Calculated properties

We ran r2SCAN+D3(BJ) on V$_{2}$Sn$_{3}$S$_{6}$Se$_{4}$ (P3m1) and found that its lattice constant a is 3.595 Å, its lattice constant c is 29.77 Å, its density is 4.815 g/cm³, its mean distance to the nearest neighbour is 2.528 Å, its shortest distance from Se to its first shell of neighbours is 2.580 Å and its longest distance from Se to its first shell of neighbours is 2.649 Å.
We ran DFT-PBEsol on C38-type MnAlGe and found that its lattice constant a is 3.847 Å, its lattice constant c is 5.833 Å, its density is 5.944 g/cm³, its mean distance to the nearest neighbour is 2.507 Å and its shortest distance between two atoms is 2.503 Å. Experimentally, it has a = 3.91, c = 5.943 Å (tetragonal, X-ray diffraction) and a density of 5.65 g/cm³ (tetragonal).
When HfWRuC (P$\bar{6}$m2) is calculated with DFT-r2SCAN, the lattice constant a is 3.055 Å and the lattice constant c is 13.65 Å.
When bismuthinite (Bi$_{2}$S$_{3}$) is calculated with HSE06+D3, the lattice constant a is 11.42 Å, the lattice constant b is 3.964 Å, the lattice constant c is 11.08 Å, the density is 6.804 g/cm³, the mean distance to the nearest neighbour is 2.628 Å and the shortest distance from S to its first shell of neighbours is 2.583 Å. Measurements on it find a = 11.354, b = 3.991, c = 11.188 Å (diffraction, on the paper's own axes) and a density of 6.8081 g/cm³ (bismuthinite, stibnite type, 299 K, X-ray diffraction).
We ran DFT-r2SCAN on ordered TiGe$_{0.4}$Si$_{0.6}$ (P2/m) (under 4.5 GPa) and found that its lattice constant a is 6.689 Å, its lattice constant b is 2.753 Å, its lattice constant c is 8.093 Å, its density is 5.397 g/cm³ and its mean distance to the nearest neighbour is 2.684 Å.
When Fe2CoCuB4 (Imm2) is calculated with DFT-PBEsol, the lattice constant a is 2.898 Å, the lattice constant b is 2.974 Å, the lattice constant c is 14.59 Å, the density is 7.328 g/cm³, the mean distance to the nearest neighbour is 1.938 Å and the shortest distance from Fe to its first shell of neighbours is 1.999 Å.
When a substitutional nitrogen impurity at the carbon site in GeSiCSn (I2$_{1}$2$_{1}$2$_{1}$) (1 of 8 replaced) is calculated with DFT-r2SCAN, the lattice constant a is 5.108 Å, the lattice constant b is 5.333 Å, the lattice constant c is 10.55 Å, the mean distance from the doped site to its 2 nearest neighbours is 1.764 Å and the change in volume per atom is 0.252 %.
When beta-Ga$_{2}$O$_{3}$ (C2/m) (biaxial ε$_{∥}$ = -4.5%, (001) plane) is calculated with DFT-r2SCAN, the lattice constant a is 11.73 Å, the lattice constant b is 2.911 Å, the lattice constant c is 6.031 Å, the density is 6.224 g/cm³, the mean distance to the nearest neighbour is 1.851 Å and the shortest distance from Ga to its first shell of neighbours is 1.823 Å. In experiments on Ga2O3 (C2/m), a = 4.982, c = 13.433 Å (298 K, on the paper's own axes). In experiments on unstrained Ga2O3 (beta, C2/m), the density is 5.88 g/cm³.
We ran DFT-r2SCAN on μ-Nb$_{7}$Co$_{6}$ and found that its lattice constant a is 4.954 Å, its lattice constant c is 25.87 Å, its density is 9.095 g/cm³ and its mean distance to the nearest neighbour is 2.530 Å.
When Ca2Ni3O8 (C2/m) is calculated with DFT-HSE06, the lattice constant a is 10.91 Å, the lattice constant b is 5.717 Å, the lattice constant c is 4.864 Å, the density is 4.455 g/cm³, the mean distance to the nearest neighbour is 1.905 Å and the β of the conventional cell is 109.3 °.
When VTe$_{2}$ (P6$_{3}$mc) is calculated with rev-vdW-DF2, the lattice constant a is 3.583 Å, the lattice constant c is 13.57 Å, the density is 6.738 g/cm³, the mean distance to the nearest neighbour is 2.695 Å, the shortest distance from Te to its first shell of neighbours is 2.694 Å and the longest distance from Te to its first shell of neighbours is 2.697 Å.
We ran DFT-r2SCAN on AgCNSe (Pnnm) (biaxial ε$_{∥}$ = +2.4%, (010) plane) and found that its lattice constant a is 7.444 Å, its lattice constant b is 11.17 Å, its lattice constant c is 4.437 Å, its density is 3.831 g/cm³, its mean distance to the nearest neighbour is 1.587 Å and its shortest distance from N to its first shell of neighbours is 1.169 Å.
When KCu$_{4}$AsS$_{4}$ (P2$_{1}$) is calculated with DFT-HSE06, the lattice constant a is 6.623 Å, the lattice constant b is 6.472 Å, the lattice constant c is 9.631 Å and the cell angle β is 103.86 degrees.
We ran revTPSS on hexagonal CrH and found that its lattice constant a is 2.653 Å and its lattice constant c is 4.320 Å. As measured, it has a = 2.719, c = 4.433 Å (powder, 8 K, neutron diffraction).
When a free-standing 2D crystal of TaSe$_{2}$ (bilayer, 0° twist, Se atop Ta) is calculated with r2SCAN+D3(BJ), the lattice constant a is 3.487 Å, the mean distance to the nearest neighbour is 2.591 Å, the height between the outermost atoms is 9.679 Å and the spacing of the two layers' centres is 6.412 Å.
We ran optB88-vdW on wolframite-type MgWO4 (P2/c) and found that its lattice constant a is 4.703 Å, its lattice constant b is 5.721 Å, its lattice constant c is 4.958 Å and its cell angle β is 90.52 degrees. Experimentally, MgWO4 (P2/c) has a = 4.686, b = 5.674, c = 4.927 Å (powder XRD, on the paper's own axes).
We ran DFT-PBEsol on a substitutional copper impurity at the nickel site (site 2 of 5) in MnFe$_{5}$CoNi$_{5}$ (P4mm) (Cu doping level: 10%) and found that its lattice constant a is 2.456 Å, its lattice constant c is 21.24 Å, its mean distance from the doped site to its 12 nearest neighbours is 2.498 Å and its change in volume per atom is 0.591 %.
When La6IrO12 (R-3) (+0.8% uniaxial strain along [0001]) is calculated with DFT-HSE06, the lattice constant a is 10.26 Å, the lattice constant c is 9.982 Å, the density is 6.671 g/cm³, the mean distance to the nearest neighbour is 2.185 Å, the shortest distance from La to its first shell of neighbours is 2.325 Å and the longest distance from La to its first shell of neighbours is 2.753 Å.
We ran DFT-PBEsol on a substitutional phosphorus impurity at the nitrogen site in Mn$_{2}$PdN (C2/m) (1 of 8 replaced) and found that its lattice constant a is 4.920 Å, its lattice constant b is 2.849 Å, its lattice constant c is 6.687 Å, its mean distance from the doped site to its 6 nearest neighbours is 2.193 Å and its change in volume per atom is 3.156 %.
When Ta2WVS8 (P-6m2) is calculated with r2SCAN+D3(BJ), the lattice constant a is 3.249 Å and the lattice constant c is 24.47 Å.
We ran DFT-r2SCAN on F6 Na1 Ru1 (R-3, no. 148) (+0.5% biaxial strain in the (0001) plane) and found that its lattice constant a is 5.257 Å, its lattice constant c is 14.68 Å, its density is 3.376 g/cm³, its mean distance to the nearest neighbour is 1.919 Å, its shortest distance from Ru to its first shell of neighbours is 1.867 Å and its longest distance from Ru to its first shell of neighbours is 1.867 Å. In the lab, unstrained F6 Na1 Ru1 (R-3) shows a = 5.31, c = 14.77 Å (powder XRD).
We ran DFT-r2SCAN on TaTi$_{3}$Si$_{4}$C$_{8}$ (R3m) (under 8 GPa) and found that its lattice constant a is 3.148 Å, its lattice constant c is 63.85 Å, its density is 4.846 g/cm³, its mean distance to the nearest neighbour is 1.913 Å, its shortest distance from Si to its first shell of neighbours is 1.871 Å and its longest distance from Si to its first shell of neighbours is 1.910 Å.
When PtVMoS6 (Cm) (at 4 GPa) is calculated with r2SCAN+rVV10, the lattice constant a is 11.89 Å, the lattice constant b is 3.283 Å, the lattice constant c is 7.841 Å, the density is 5.931 g/cm³, the mean distance to the nearest neighbour is 2.344 Å and the shortest distance from S to its first shell of neighbours is 2.301 Å.
We ran DFT-r2SCAN on a substitutional germanium impurity at the niobium site in KNaLaNbO$_{5}$ (P4/nmm) (1 of 4 replaced) and found that its lattice constant a is 5.760 Å, its lattice constant c is 8.309 Å, its mean distance from the doped site to its 5 nearest neighbours is 1.843 Å and its change in volume per atom is -0.784 %.
When a substitutional selenium impurity at the phosphorus site (site 2 of 4) in In$_{4}$GaP$_{4}$Sb (Cm) (1 of 12 replaced) is calculated with DFT-r2SCAN, the lattice constant a is 7.364 Å, the lattice constant b is 4.226 Å, the lattice constant c is 17.44 Å, the mean distance from the doped site to its 4 nearest neighbours is 2.699 Å and the change in volume per atom is 1.867 %.
We ran r2SCAN+D3(BJ) on OsHBr6 (C2/m) (at 4 GPa) and found that its lattice constant a is 6.124 Å, its lattice constant b is 10.49 Å, its lattice constant c is 6.105 Å, its density is 6.116 g/cm³, its mean distance to the nearest neighbour is 2.143 Å and its shortest distance from Os to its first shell of neighbours is 2.419 Å.
We ran DFT-r2SCAN on NaSr$_{2}$Fe$_{2}$N$_{3}$ (C2/c) and found that its lattice constant a is 6.502 Å, its lattice constant b is 11.44 Å, its lattice constant c is 7.034 Å, its density is 4.469 g/cm³, its mean distance to the nearest neighbour is 2.108 Å and its β of the conventional cell is 90.48 °.
When Y$_{2}$Fe$_{4}$Si$_{3}$Ge (Amm2) (biaxial ε$_{∥}$ = -1.2%, (001) plane) is calculated with DFT-r2SCAN, the lattice constant a is 5.544 Å, the lattice constant b is 5.541 Å, the lattice constant c is 9.632 Å, the density is 6.264 g/cm³, the mean distance to the nearest neighbour is 2.398 Å and the shortest distance from Si to its first shell of neighbours is 2.225 Å.
When BaSi$_{6}$ (Cmcm) is calculated with DFT-r2SCAN, the lattice constant a is 4.484 Å, the lattice constant b is 10.40 Å and the lattice constant c is 12.04 Å. In the lab, BaSi6 (Cmcm) shows a = 4.479, b = 10.368, c = 11.963 Å (293 K, diffraction, on the paper's own axes).
When Ca2CrO4 (I4/mmm) (no spin) is calculated with DFT-PBEsol, the lattice constant a is 3.611 Å, the lattice constant c is 12.12 Å, the density is 4.123 g/cm³ and the mean distance to the nearest neighbour is 1.987 Å.
We ran DFT-r2SCAN on Zr$_{3}$VN (C2/m) and found that its lattice constant a is 7.047 Å, its lattice constant b is 9.998 Å, its lattice constant c is 6.097 Å, its density is 6.323 g/cm³, its mean distance to the nearest neighbour is 2.136 Å and its β of the conventional cell is 124.1 °.
When a substitutional bismuth impurity at the sulfur site in famatinite Cu$_{3}$SbS$_{4}$ (1 of 16 replaced) is calculated with DFT-r2SCAN, the lattice constant a is 5.407 Å, the lattice constant c is 10.90 Å, the mean distance from the doped site to its 4 nearest neighbours is 2.695 Å and the change in volume per atom is 2.802 %.